LaGaO3 (I4/mcm) by r2SCAN -> modulus of volume elasticity 192 GPa; vs observed: LaGaO3 (Pnma): bulk modulus 172 GPa (isothermal equation of state from diffraction to 2.2 GPa)